{"formula": "La2GeTe4", "sg": "C2/m, no. 12", "xc": "r²SCAN+rVV10", "elastic shear modulus [GPa]": 14, "Young's modulus [GPa]": 38}
{"formula": "K4IO6", "sg": "R-3c, no. 167", "xc": "HSE06", "max. abs. magnetic moment per O atom (within atomic spheres) [Bohr magnetons]": 0.16}
{"formula": "bilayer with AlOCl on top of WSTe", "xc": "r²SCAN+rVV10", "interlayer binding energy [meV/Å²]": 13.2, "interlayer distance d [Å]": 3.68, "interlayer dipole step [eV]": -0.107}
{"formula": "SrCrF6", "sg": "R-3m, no. 166", "xc": "BLYP", "calculated energy band gap [eV]": 0.00}
{"formula": "BaPd2F6", "sg": "I4/mmm, no. 139", "xc": "r2SCAN", "distance to the convex hull [meV per atom]": 72, "energy of cohesion [eV atom⁻¹]": 4.00, "crystallographic density Dx [g/cc]": 5.37}
{"formula": "Cs2HgO2(001) on cubic SrZrO3(100)", "xc": "r²SCAN+rVV10", "work of separation W_sep [J/m^2]": 1.44, "closest atomic contact across the interface [Å]": 2.25, "dipole potential step across the interface [eV]": -3.76}
{"formula": "Mg2ZnC3N6", "sg": "C2/m, no. 12", "case": "at 16 GPa", "xc": "SCAN", "calculated energy band gap [eV]": 3.74}
{"formula": "Co2Mn3O8", "sg": "Pmn21", "xc": "r²SCAN+U", "volume per atom [Å³ per atom]": 10.1, "experimental value": "volume = 10.16 Å³/atom (diffraction)"}